Calculated properties

DFT (r2SCAN) predicts that MgAl2Se2S2 in R-3m has a shear modulus of 17 GPa and a Young's modulus of 41 GPa. r2SCAN+rVV10 predicts that CsUZrTe5 in Pmma has a shear modulus of 14.3 GPa, a Young's modulus of 36.0 GPa, a Poisson ratio of 0.26, a density of 6.53 g/cm³, a hydrostatic bulk modulus of 23.6 GPa and a universal anisotropy index of 1.1. DFT (r2SCAN) gives Ta2CuZn3 in P63/mmc a shear modulus of 92.9 GPa, a Young's modulus of 237 GPa, a Poisson ratio of 0.27, a density of 12.1 g/cm³, a hydrostatic bulk modulus of 174 GPa and a universal anisotropy index of 0.02. DFT (r2SCAN) gives Ag3Bi3GeS8 in R-3m a shear modulus of 20.8 GPa, a Young's modulus of 56.1 GPa, a Poisson ratio of 0.35, a density of 6.18 g/cm³, a hydrostatic bulk modulus of 60.3 GPa and a universal anisotropy index of 1.0. DFT (r2SCAN) predicts that TaCoIrZn in F-43m has a shear modulus of 83.6 GPa, a Young's modulus of 224 GPa, a Poisson ratio of 0.34, a density of 14.7 g/cm³, a hydrostatic bulk modulus of 230 GPa and a universal anisotropy index of 1.4. DFT (r2SCAN) gives FeCo in Fd-3m a shear modulus of 109 GPa, a Young's modulus of 276 GPa, a Poisson ratio of 0.27, a density of 8.40 g/cm³, a hydrostatic bulk modulus of 198 GPa and a universal anisotropy index of 0.52. Experiment gives FeCo (wairauite, Pm-3m) a density of 8.2 g/cm³. Experiment gives FeCo (Pm-3m) a bulk modulus of 188 GPa (300 K). DFT (r2SCAN) predicts that A-type gadolinium(III) oxide has a shear modulus of 50.0 GPa, a Young's modulus of 134 GPa, a Poisson ratio of 0.35, a density of 8.48 g/cm³, a hydrostatic bulk modulus of 140 GPa and a universal anisotropy index of 4.1. Experiment gives Gd2O3 (Ia-3) a density of 7630 kg/m³ and a bulk modulus of 134 GPa (powder, equation of state). Experiment gives Gd2O3 (cubic, Ia-3) a Poisson's ratio of 0.276 (293 K). Experiment gives Gd2O3 (monoclinic, C2/m) a shear modulus of 58 GPa (polycrystal, 293 K, zero porosity, read from graph). Experiment gives Gd2O3 (phase not stated) a Young's modulus of 124 GPa (ceramic, containing about 2% Tb, sintered at 1500 C). r2SCAN+rVV10 predicts that BaCdBi2 in I4/mmm has a shear modulus of 23.7 GPa, a Young's modulus of 58.4 GPa, a Poisson ratio of 0.23, a density of 8.29 g/cm³, a hydrostatic bulk modulus of 34.8 GPa and a universal anisotropy index of 0.49. When it is measured, the density is 8.27 g/cm³ (SrZnBi2 type, single crystal, X-ray density, X-ray diffraction).